{"formula": "trigonal Eu₂KBr₆", "sg": "P3̄1m", "xc": "r2SCAN+rVV10", "energy above hull [meV/atom]": 0.0, "cohesive energy [eV/atom]": 3.73, "states at Fermi level [per eV per atom]": 1.00, "unenhanced Sommerfeld coefficient [mJ/(mol K²)]": 21.24, "density [g/cm³]": 4.10}
{"formula": "Li3P7", "sg": "P212121", "xc": "DFT-r2SCAN", "isochoric heat capacity (50 K) [J/(mol K)]": 40, "isochoric heat capacity (100 K) [J/(mol K)]": 96, "isochoric heat capacity (200 K) [J/(mol K)]": 177, "isochoric heat capacity (298 K) [J/(mol K)]": 210, "isochoric heat capacity (600 K) [J/(mol K)]": 239, "isochoric heat capacity (1000 K) [J/(mol K)]": 245}
{"formula": "trigonal Bi₂Pd₄Ba₃Sb₂", "sg": "P3̄m1", "xc": "r2SCAN+rVV10", "energy above hull [meV/atom]": 95, "cohesive energy [eV/atom]": 3.98, "states at Fermi level [per eV per atom]": 0.46, "unenhanced Sommerfeld coefficient [mJ/(mol K²)]": 11.9, "density [g/cm³]": 7.69, "formation energy with spin-orbit coupling [eV/atom]": -0.765}
{"formula": "tetragonal Sn₄AlAg₃Ca₂", "sg": "P4̄m2", "xc": "DFT-r2SCAN", "energy above hull [meV/atom]": 43, "cohesive energy [eV/atom]": 3.25, "states at Fermi level [per eV per atom]": 0.21, "unenhanced Sommerfeld coefficient [mJ/(mol K²)]": 4.9, "density [g/cm³]": 6.23, "formation energy with spin-orbit coupling [eV/atom]": -0.312}
{"formula": "orthorhombic perovskite barium zirconium trisulfide (BaZrS3)", "case": "element: Ba", "xc": "r2SCAN, harmonic", "ratio of the lowest phonon gap's upper edge to its lower (1 if there is no gap) by r2SCAN": 1.08, "zero-point energy by r2SCAN [meV per atom]": 31.9, "vibrational entropy at 298 K by r2SCAN [J/(mol K)]": 174.5, "mean frequency of Ba's vibrations by r2SCAN [cm⁻¹]": 74, "mean force constant of Ba by r2SCAN [N/m]": 56, "root-mean-square displacement of Ba along one axis at 0 K by r2SCAN [Å]": 0.044, "observed": "standard entropy = 173.4 J/(mol K) (powder, 298.15 K, low-temperature calorimetry)"}
{"formula": "orthorhombic Ni₁₃Dy₄C₄", "sg": "Cmmm", "xc": "DFT-r2SCAN", "energy above hull [meV/atom]": 1, "states at Fermi level [per eV per atom]": 0.47, "unenhanced Sommerfeld coefficient [mJ/(mol K²)]": 23.3, "density [g/cm³]": 9.17}
{"formula": "amorphous Ge₀.₃₈As₀.₃₂S₀.₃", "xc": "r2SCAN+rVV10", "remark": "a learned potential made the glass", "vibrational entropy at 300 K [k_B per atom]": 4.14, "zero-point energy [meV/atom]": 33.7}
{"formula": "SrRhSb", "sg": "Pnma", "xc": "DFT-r2SCAN", "energy above hull [meV/atom]": 55, "cohesive energy [eV/atom]": 4.08, "states at Fermi level [per eV per atom]": 0.60, "unenhanced Sommerfeld coefficient [mJ/(mol K²)]": 4.23, "density [g/cm³]": 7.31, "formation energy with spin-orbit coupling [eV/atom]": -0.816}
{"formula": "Ni5S5O3", "sg": "Cm", "xc": "PBEsol+DMFT", "electronic heat capacity coefficient γ [mJ/(mol K²)]": 25.61}
{"formula": "Ca5Au4Zn", "sg": "P4/mmm", "xc": "DFT-r2SCAN", "energy above hull [meV/atom]": 53, "cohesive energy [eV/atom]": 3.25, "states at Fermi level [per eV per atom]": 0.71, "unenhanced Sommerfeld coefficient [mJ/(mol K²)]": 16.8, "density [g/cm³]": 7.41, "formation energy with spin-orbit coupling [eV/atom]": -0.703}
{"formula": "rhombohedral Ga₂In", "sg": "R3̄m", "xc": "PET-MAD, harmonic, on a structure that the potential relaxed and DFT didn't", "ratio of the lowest phonon gap's upper edge to its lower (1 if there is no gap) by a learned potential": 1.16, "zero-point energy by a learned potential [meV per atom]": 19.7, "vibrational entropy at 298 K by a learned potential [J/(mol K)]": 139.8}
{"formula": "tetragonal Sn₄AuCu₃Sr₂", "sg": "P4̄m2", "xc": "DFT-r2SCAN", "energy above hull [meV/atom]": 30, "cohesive energy [eV/atom]": 3.58, "states at Fermi level [per eV per atom]": 0.37, "unenhanced Sommerfeld coefficient [mJ/(mol K²)]": 8.8, "density [g/cm³]": 7.56, "formation energy with spin-orbit coupling [eV/atom]": -0.408}
{"formula": "α-wolfram (W)", "xc": "DFT-r2SCAN", "vibrational entropy (50 K) [J/(mol K)]": 2.0, "vibrational entropy (100 K) [J/(mol K)]": 9.6, "vibrational entropy (200 K) [J/(mol K)]": 23.2, "vibrational entropy (298 K) [J/(mol K)]": 32.3, "vibrational entropy (600 K) [J/(mol K)]": 49.3, "vibrational entropy (1000 K) [J/(mol K)]": 61.9, "observed": "standard entropy = 33.5 J/(mol K) (bcc, 298 K)"}
{"formula": "rhombohedral ordered MgSe₀.₇₅S₀.₂₅", "sg": "R3m", "xc": "r2SCAN+rVV10", "vibrational entropy (50 K) [J/(mol K)]": 7.4, "vibrational entropy (100 K) [J/(mol K)]": 20.4, "vibrational entropy (200 K) [J/(mol K)]": 44.0, "vibrational entropy (298 K) [J/(mol K)]": 61.2, "vibrational entropy (600 K) [J/(mol K)]": 94.2, "vibrational entropy (1000 K) [J/(mol K)]": 119.2}
{"formula": "orthorhombic Cd₂HgSe₂S", "sg": "Cmc2₁", "xc": "r2SCAN+rVV10", "vibrational entropy (50 K) [J/(mol K)]": 60.0, "vibrational entropy (100 K) [J/(mol K)]": 120.6, "vibrational entropy (200 K) [J/(mol K)]": 206.4, "vibrational entropy (298 K) [J/(mol K)]": 262.2, "vibrational entropy (600 K) [J/(mol K)]": 364.2, "vibrational entropy (1000 K) [J/(mol K)]": 439.8}
{"formula": "orthorhombic Au₃Ti", "sg": "Pmmn", "xc": "DFT-r2SCAN", "energy above hull [meV/atom]": 17, "cohesive energy [eV/atom]": 4.10, "states at Fermi level [per eV per atom]": 0.33, "unenhanced Sommerfeld coefficient [mJ/(mol K²)]": 3.12, "density [g/cm³]": 15.65, "formation energy with spin-orbit coupling [eV/atom]": -0.387}
{"formula": "BaPd4Bi2", "sg": "I4/mcm", "xc": "DFT-r2SCAN", "energy above hull [meV/atom]": 13, "cohesive energy [eV/atom]": 3.80, "states at Fermi level [per eV per atom]": 0.56, "unenhanced Sommerfeld coefficient [mJ/(mol K²)]": 9.24, "density [g/cm³]": 10.38, "formation energy with spin-orbit coupling [eV/atom]": -0.468}
{"formula": "cubic Cr₅AlSe₈", "sg": "F4̄3m", "xc": "DFT-r2SCAN", "isochoric heat capacity (50 K) [J/(mol K)]": 84, "isochoric heat capacity (100 K) [J/(mol K)]": 204, "isochoric heat capacity (200 K) [J/(mol K)]": 298, "isochoric heat capacity (298 K) [J/(mol K)]": 325, "isochoric heat capacity (600 K) [J/(mol K)]": 343, "isochoric heat capacity (1000 K) [J/(mol K)]": 347}
{"formula": "orthorhombic dichromium boride (Cr2B)", "sg": "Pnma", "xc": "DFT-r2SCAN", "energy above hull [meV/atom]": 135, "cohesive energy [eV/atom]": 4.54, "states at Fermi level [per eV per atom]": 0.67, "unenhanced Sommerfeld coefficient [mJ/(mol K²)]": 4.77, "density [g/cm³]": 6.68, "observed": "Cr2B (Fddd): Sommerfeld coefficient = 11.1 mJ/(mol K²) (from 2 to 10 K, from the heat capacity, on a polycrystal); Cr2B (phase not stated): density = 6.5 g/cm³"}
{"formula": "tetragonal ZnRhTi", "sg": "P4mm", "xc": "PBEsol+DMFT", "electronic heat capacity coefficient γ [mJ/(mol K²)]": 4.473}
{"formula": "V2MoRu", "sg": "Fm-3m", "xc": "DFT-r2SCAN", "energy above hull [meV/atom]": 0.0, "cohesive energy [eV/atom]": 5.63, "states at Fermi level [per eV per atom]": 0.34, "unenhanced Sommerfeld coefficient [mJ/(mol K²)]": 3.20, "density [g/cm³]": 9.02}
{"formula": "amorphous hafnium silicon oxynitride (Si/(Hf+Si) = 0.41, N/(N+O) = 0.33)", "xc": "r2SCAN+rVV10", "remark": "a learned potential made the glass", "vibrational entropy at 300 K [k_B per atom]": 2.10, "zero-point energy [meV/atom]": 83.8}
{"formula": "Ce2Cu2Cd", "sg": "C2/m", "xc": "DFT-r2SCAN", "energy above hull [meV/atom]": 0.0, "cohesive energy [eV/atom]": 3.56, "states at Fermi level [per eV per atom]": 0.93, "unenhanced Sommerfeld coefficient [mJ/(mol K²)]": 10.95, "density [g/cm³]": 7.42}
{"formula": "orthorhombic Zn₄Au₃Cu₂", "sg": "Immm", "xc": "DFT-r2SCAN", "energy above hull [meV/atom]": 95, "cohesive energy [eV/atom]": 2.75, "states at Fermi level [per eV per atom]": 0.33, "unenhanced Sommerfeld coefficient [mJ/(mol K²)]": 6.93, "density [g/cm³]": 12.11, "formation energy with spin-orbit coupling [eV/atom]": -0.100}
{"formula": "amorphous Ga22S30Se27Te21", "xc": "r2SCAN+rVV10", "remark": "a learned potential made the glass", "vibrational entropy at 300 K [k_B per atom]": 4.61, "zero-point energy [meV/atom]": 30.8}
{"formula": "orthorhombic titanium diarsenide (TiAs2)", "sg": "Pnnm", "xc": "DFT-r2SCAN", "energy above hull [meV/atom]": 11, "cohesive energy [eV/atom]": 4.17, "states at Fermi level [per eV per atom]": 0.18, "unenhanced Sommerfeld coefficient [mJ/(mol K²)]": 1.29, "density [g/cm³]": 6.36}
{"formula": "tetragonal Ru₂ZrSc", "sg": "P4/mmm", "xc": "DFT-r2SCAN", "energy above hull [meV/atom]": 0.0, "cohesive energy [eV/atom]": 6.28, "states at Fermi level [per eV per atom]": 0.35, "unenhanced Sommerfeld coefficient [mJ/(mol K²)]": 3.32, "density [g/cm³]": 8.36}
{"formula": "Ag3ZnGaAl", "sg": "P21/m", "xc": "DFT-r2SCAN", "energy above hull [meV/atom]": 56, "cohesive energy [eV/atom]": 2.74, "states at Fermi level [per eV per atom]": 0.27, "unenhanced Sommerfeld coefficient [mJ/(mol K²)]": 3.78, "density [g/cm³]": 8.23}
{"formula": "monoclinic ordered NbW₂.₅Mo₂.₅", "sg": "C2/m", "xc": "DFT-r2SCAN", "energy above hull [meV/atom]": 10, "cohesive energy [eV/atom]": 6.80, "states at Fermi level [per eV per atom]": 0.43, "unenhanced Sommerfeld coefficient [mJ/(mol K²)]": 6.12, "density [g/cm³]": 13.64, "formation energy with spin-orbit coupling [eV/atom]": -0.055}
{"formula": "RbGaS2", "sg": "C2/c", "xc": "r2SCAN+rVV10", "isochoric heat capacity (50 K) [J/(mol K)]": 34.4, "isochoric heat capacity (100 K) [J/(mol K)]": 60.0, "isochoric heat capacity (200 K) [J/(mol K)]": 83.6, "isochoric heat capacity (298 K) [J/(mol K)]": 91.6, "isochoric heat capacity (600 K) [J/(mol K)]": 97.6, "isochoric heat capacity (1000 K) [J/(mol K)]": 98.8}
{"formula": "monoclinic UCuAg₂Cl₈", "sg": "P2/m", "xc": "r2SCAN+rVV10", "energy above hull [meV/atom]": 47, "cohesive energy [eV/atom]": 3.55, "states at Fermi level [per eV per atom]": 0.20, "unenhanced Sommerfeld coefficient [mJ/(mol K²)]": 5.5, "density [g/cm³]": 4.60, "formation energy with spin-orbit coupling [eV/atom]": -1.310}
{"formula": "Mg3PtN", "sg": "Pm-3m", "xc": "DFT-r2SCAN", "energy above hull [meV/atom]": 142, "cohesive energy [eV/atom]": 3.85, "states at Fermi level [per eV per atom]": 0.32, "unenhanced Sommerfeld coefficient [mJ/(mol K²)]": 3.80, "density [g/cm³]": 6.48, "formation energy with spin-orbit coupling [eV/atom]": -0.704}